DFT results

Calculations on the (012) surface of monoclinic nickel palladium silicide (NiPd3Si4) [P2_1/m] with RPBE yield a ΔE_H (RPBE) of -0.508 eV, an adsorption energy of CO calculated with the RPBE functional of -0.55 eV and a H adsorption energy minus CO adsorption energy (RPBE) of 0.04 eV.
With r²SCAN, we obtain for rocksalt gadolinium phosphide a N(EF) of 0.075 per eV per atom.
With r²SCAN, we obtain for monoclinic nickel rhodium germanide (Ni3RhGe4) [Pm] an imaginary part of the interband dielectric function at 3 eV of 16 and an imaginary part of the interband dielectric function at 5 eV of 13.
In the lab, Cu2S (P43212) shows a density of 5.93 g/cm³ (tetragonal, quenched high-pressure form, specific gravity). In the lab, Cu2S (monoclinic low chalcocite, P21/c) shows a smallest direct gap of 1.47 eV (nanostructure, film, UV-visible reflectance). With HSE, we obtain for tetragonal copper(I) sulfide a calculated minimum direct band gap of 1.57 eV, a mass density of 5.83 g/cm3 and an E_hull (compound itself excluded from the hull) of 20 meV per atom.
With r²SCAN, we obtain for LiZn3Ti2V2N8 [P-4] a shear modulus of elasticity of 63 GPa and a Young's modulus of elasticity of 165 GPa.
With MACE-MPA-0 (machine-learned potential), we obtain for NaLaZr2O6 [C2/c] a volume per atom of 17.5 Å^3/atom.
Calculations on Mn2FeNiB2 [Fmm2] with r²SCAN yield a largest local moment of 2.51 μ_B, a spontaneous magnetization of 1.32 T, a modulus of the electron spin polarization P(EF) of 10 % and an energy change from FM to the most stable non-FM ordering of 15 meV per magnetic atom.
Calculations on trigonal cesium manganese plutonium chloride (CsMnPuCl6) [P312] with r²SCAN+U+rVV10 yield an electron effective mass of 40.00 m_0.
Calculations on orthorhombic Ca2Zn5In intermetallic [Cmcm] with r²SCAN yield a ⟨q_Bader⟩(Ca) of 1.37 e, a ⟨q_Bader⟩(Zn) of -0.37 e and a ⟨q_Bader⟩(In) of -0.87 e.
With r²SCAN+rVV10, we obtain for Rb4Ce3NpS8 [R-3m] an E_f of -2.08 eV/atom.
Calculations on trigonal gallium aluminum oxide (Ga2Al4O9) [P-3c1] with r²SCAN yield an effective mass of holes in the a–b plane of 3.1 m_0 and a m*h,∥c of 2.9 m_0.
Calculations on tetragonal AgSn3 intermetallic [P4/mmm] with r²SCAN yield a lowest zone-center optical phonon frequency (negative if imaginary) of -41.77 1/cm.
Calculations on the (11-20) surface of rhombohedral Nd(HCO2)3 (neodymium formate) [R3m] (O termination above H, C and O, from the bulk band edges) with r²SCAN (remark: 4f levels left out) yield a VBM depth below vacuum of 6.94 eV.
Calculations on cubic sodium thallium ruthenium chloride (NaTl2RuCl6) [Fm-3m] with r²SCAN+rVV10 yield an E_f of -1.24 eV/atom.
With r²SCAN, we obtain for the (010) surface of Bi2Ga2Al2O9 [Pbam] a specific surface energy of 0.91 J/m².
Calculations on monoclinic BaZnCd intermetallic [C2/m] (on the lattice of BaZnIn) with GGA-PBEsol yield an average distance from each atom to its closest neighbor of 2.956 Å and an average distance from the Cd site to its 4 nearest neighbors of 2.949 Å.
Calculations on LiPuVF6 [P-31c] with r²SCAN+U shifted to the HSE06 gap yield an ordinary refractive index at 589 nm of 1.68 and a refractive index at 589 nm for light polarized along c of 1.75.
Calculations on triclinic Pd2CuZn9 intermetallic [P-1] with r²SCAN (remark: metallic, and in good metals electrons carry most of the heat) yield a K/μ of 4.01, a longitudinal sound velocity vL of 4.22 km s⁻¹, a shear wave velocity of 1.82 km s⁻¹, a Debye sound velocity vD of 2.06 km s⁻¹, a Debye temperature of 256 K and a minimum phonon thermal conductivity of 0.76 W m-1 K-1.
Calculations on Fe2RhPt8 [C2/m] with r²SCAN yield an E_f of -0.19 eV/atom.
With rev-vdW-DF2, we obtain for ZnAs2Cl2 [R-3m] a calculated energy gap of 1.52 eV.
With r²SCAN+rVV10, we obtain for La2Hf2O7 (110) (Fd-3m) on top of CuGaSe2 (110) (I-42d) a work of separation W_sep of 0.731 J/m², a shortest nearest-neighbour distance across the interface of 1.85 Å and an interface dipole (ID) of -1.46 eV.
With r²SCAN, we obtain for tetragonal cobalt ruthenium silicide (CoRuSi) [P4/nmm] a C11 of 294 GPa, a C12 of 224 GPa, a C13 of 169 GPa, a C33 of 328 GPa, a C44 of 105 GPa and a C66 of 143 GPa.
With r²SCAN+rVV10, we obtain for non-crystalline 73.4ZrO2–19Ta2O5–7.6Nb2O5 (mol%) (remark: a learned potential made the glass) a minimum thermal conductivity at 300 K (Cahill-Pohl model) of 0.95 W m-1 K-1, a Cahill-Pohl minimum thermal conductivity at high temperature of 1.1 W m-1 K-1, a longitudinal sound velocity vl of 5.10 km s⁻¹ and a transverse sound velocity vt of 2.67 km s⁻¹.
With HSE06 + spin-orbit coupling, we obtain for holes in the valence band of zeolite Li-ABW (LiAlSiO4·H2O) (remark: The holes are so heavy that they may hop rather than move in bands, which the calculation assumes) a Seebeck coefficient at 300 K and a carrier concentration of 1e+18 cm⁻³ of 761 μV/K, a Seebeck coefficient at 300 K and a carrier concentration of 1e+19 cm⁻³ of 563 μV/K, a Seebeck coefficient at 300 K and a carrier concentration of 1e+20 cm⁻³ of 365 μV/K and a Seebeck coefficient at 300 K and a carrier concentration of 1e+21 cm⁻³ of 169 μV/K.
Calculations on Pm-3m LiTl(100) on P3121 GeO2(10-11) with r²SCAN+rVV10 with HSE06 band edges (remark: this method failed a lab check: a barrier's change between two metals on one substrate) yield a Schottky barrier height for electrons of 0.22 eV and a Schottky barrier height for holes of 5.21 eV.
Calculations on GaNbO4 [P2/c] with r²SCAN yield an E_f of -2.61 eV/atom.
Experimentally, Li2In2SiS6 (Cc) has a band gap of 3.61 eV (powder). Calculations on monoclinic Li2In2SiS6 [Cc] with HSE yield a calculated minimum direct band gap of 3.26 eV.
Calculations on trigonal cesium potassium cobalt bromide (Cs3KCo2Br8) [P-3m1] with r²SCAN+U+rVV10 yield an energy offset ΔE to the next same-spin valence band of 0.00 eV.
With HSE06 + spin-orbit coupling, we obtain for holes in Pb2MgWO6 [Fm-3m] a Seebeck coefficient at 900 K and a carrier concentration of 1e+18 cm⁻³ of 652 μV/K, a Seebeck coefficient at 900 K and a carrier concentration of 1e+19 cm⁻³ of 454 μV/K, a Seebeck coefficient at 900 K and a carrier concentration of 1e+20 cm⁻³ of 260 μV/K and a Seebeck coefficient at 900 K and a carrier concentration of 1e+21 cm⁻³ of 104 μV/K.
Calculations on CsRb2KAu4 [R-3m] with r²SCAN yield a volume per atom of 34.6 Å^3/atom.
With HSE, we obtain for InGa7N8 [Cm] a 300 K lattice thermal conductivity (LTC) along a from the Peierls–Boltzmann equation using HSE06 of 95.64 W m-1 K-1, a bb component of the lattice thermal conductivity tensor at 300 K (BTE with HSE06 force constants) of 103.72 W m-1 K-1, a component of the lattice thermal conductivity tensor along c at 300 K (DFT-HSE06, BTE) of 96.86 W m-1 K-1, a phonon MFP at 50% of cumulative κL at 300 K from the HSE06 Boltzmann transport equation of 535.9 nm, an orientation-averaged phonon thermal conductivity at 300 K excluding phonon-isotope scattering (BTE with the HSE06 hybrid functional) of 113.64 W m-1 K-1 and a relative weight of the four-phonon channel in the scattering of phonons that carry heat, from HSE06-based Boltzmann transport at 300 K of 4.2 %.
With HSE03, we obtain for WMo2Pt [Amm2] a DOS within ~0.2 eV of EF of 0.667 states/eV per atom.